DFT results

We ran DFT-r2SCAN on trigonal RuIr₂Si₂ (P3̄m1) and found that its formation energy per atom is -0.6 eV atom⁻¹.

We ran DFT-r2SCAN on monoclinic Ti₄NbGaTe₂ (C2/m) and found that its calculated density is 7.19 g/cm3, its cohesive energy of the solid is 4.61 eV atom⁻¹ and its total density of states (TDOS) at EF is 0.87 per eV per atom.

When tetragonal MgMnTe₂ (I4̄2d) is calculated with DFT-PBE, the highest magnetic moment on any atom is 4.16 Bohr magnetons, the saturation magnetization is 0.00 T and the FM stabilisation energy against the most favourable competing order is -101.5 meV per magnetic atom.

When tetragonal Rb₃Hg₂F₇ (I4/mmm) is calculated with DFT-HSE06, the computed Eg^dir is 4.68 eV.

We ran r2SCAN+U linear response, Monte Carlo on Ni4CrCl10 (Pnnm) (transition: Néel) and found that its T_N (linear response) is 144 K.

When tetragonal Mg₈Mn₂Si₅ (I4/m) is calculated with r2SCAN+rVV10, the calculated density is 2.44 g/cm3, the formation energy with respect to competing phases is 80 meV per atom and the cohesive energy of the solid is 3.19 eV atom⁻¹.

We ran DFT-PBE on a (112̄0)-oriented rhombohedral In₄AlP₃As₂ surface (R3m) (thickness t = 8.4 Å) and found that its surface ionization potential (IP) is 5.2 eV.

We ran SevenNet-0+D3(BJ) (machine-learned potential) on a free-standing 2D crystal of brucite MgH₂O₂ (2L) and found that its cleaving energy is 0.5 J m-2.

When trigonal NaThAu₂Ge₂ (P3̄m1) is calculated with DFT-PBE, the calculated density is 9.87 g/cm3, the formation energy with respect to competing phases is 23 meV per atom, the cohesive energy of the solid is 3.99 eV atom⁻¹ and the total density of states (TDOS) at EF is 0.56 per eV per atom.

When hexagonal Hf₂Al₃C₃N (P6₃/mmc) is calculated with DFT-PBE, the shear modulus of elasticity is 125 GPa and the Young's modulus (Y) is 308 GPa.

We ran DFT-PBEsol on CaCd2 (P6/mmm) and found that its mean atomic volume is 25 Å³ per atom.

We ran DFT-r2SCAN on orthorhombic ScRh₄Ir (Cmmm) and found that its calculated density is 12.37 g/cm3, its cohesive energy of the solid is 5.91 eV atom⁻¹ and its total density of states (TDOS) at EF is 0.884 per eV per atom.

When a free-standing 2D crystal of VMoS₂Se₂ is calculated with DFT-PBEsol, the computed band gap is 0.0 eV.

We ran AM05 on Cu2InGaO4 (P-3m1) and found that its C33 is 405.7 GPa, its C44 is 23.23 GPa, its Poisson's ratio (Hill) is 0.360, its polycrystalline longitudinal elastic wave velocity vl is 5.626 km/s, its transverse elastic wave velocity in the polycrystal is 2.630 km/s and its Debye temperature (elastic) is 381.4 K.

When orthorhombic TiW₃Ni₂B₄ (Pmm2) is calculated with DFT-r2SCAN, the magnetization M is 0.0 μB/atom.

When a sheet of VTe2 (two layers, turned 180°, Te over Te) is calculated with DFT (LDA), the magnetization M is 0.2 μB/atom.

We ran DFT-PBEsol on rhombohedral ordered Mg₀.₅Zn₀.₅Se (R3m) and found that its C13 is 35.94 GPa, its C33 is 97.31 GPa, its C44 is 15.92 GPa, its Poisson's ratio (Hill) is 0.339, its polycrystalline longitudinal elastic wave velocity vl is 4.395 km/s and its transverse elastic wave velocity in the polycrystal is 2.168 km/s.

When hexagonal SrThN₂ (P6₃/mmc) is calculated with r2SCAN+rVV10, the computed band gap is 1.1 eV.

We ran r2SCAN+U on trigonal NaV₂F₆ (P312) and found that its calculated density is 3.71 g/cm3.

When H in an interstitial position (Hᵢ) in hexagonal ordered Na₀.₅Li₀.₅O (P6₃/mmc) is calculated with the study of a defect (r2SCAN, against HSE06's band edges), the E_form (mid-gap Fermi level, growth conditions favoring the defect) is 0.92 eV.

We ran r2SCAN+rVV10 on tetragonal CsInPo₂ (I4/mcm) and found that its bulk elastic modulus is 18 GPa.

We ran r2SCAN+U on tetragonal K₃CoO₄ (I4̄2m) and found that its calculated density is 2.77 g/cm3 and its formation energy with respect to competing phases is 102 meV per atom.

We ran DFT (LDA) on HgGa2Se4 (I-4) (on the lattice of HgGa2S4) and found that its harmonic average of the effective mass of holes over crystal directions is 0.170 m_0.

When 2H graphite (C) (+1% (0001) biaxial strain) is calculated with rev-vdW-DF2, the C44 is 11.44 GPa, the strain energy per atom is 6.025 meV per atom, the mean in-plane stress (negative in compression) is 11.91 GPa and the Poisson's ratio (Hill) is 0.177. Measurements on unstrained C (P63/mmc) find a C44 of 4.95 GPa (single crystal, 300 K). Measurements on unstrained C (graphite, P63/mmc) find a Poisson's ratio of 0.31 (polycrystal, 298 K, isotropic graphite, extrapolated to zero porosity).